Th5O8Te2 [No. 139]
functional: hybrid DFT (HSE06)
calculated band gap: 1.7 eV

alpha-Rh2O3
functional: DD-r2SCANH with spin-orbit coupling
calculated band gap: 1.7 eV
observed: optical gap = 1.22 eV (Rh2O3-I, corundum, indirect, weak transition near 830 nm, reflectance)

CaY2ZrO6 [No. 146]
functional: hybrid DFT (HSE06)
calculated band gap: 6.3 eV

LiCd2InTe4 [No. 121]
functional: DD-r2SCANH with spin-orbit coupling
calculated band gap: 2.1 eV

PtSe2, atomically thin sheet, bilayer, parallel stacking, Se above subsurface Se
functional: HSE06@PBE
calculated band gap: 0.5 eV

Sr2GeP4 [No. 122]
functional: DFT (r2SCAN)
calculated band gap: 0.9 eV

RbInO2 [No. 166]
functional: hybrid DFT (HSE06)
calculated band gap: 3.6 eV

Li3AuTe2 [No. 72]
functional: hybrid DFT (HSE06)
calculated band gap: 2.6 eV

B3 AgBr
functional: hybrid DFT (HSE06)
calculated band gap: 2.4 eV
observed: AgBr (Fm-3m): band gap = 2.5 eV (powder, UV-vis diffuse reflectance)

Ca3AsCl3 [No. 221], lattice parameters set to Ca3PCl3 values
functional: DFT (LDA)
calculated band gap: 1.5 eV

Pt2CuAl [No. 123], -1.5% [110] uniaxial strain
functional: DFT-PBEsol
calculated band gap: 0.0 eV

LiRhS2 [No. 164]
functional: hybrid DFT (HSE06)
calculated band gap: 1.9 eV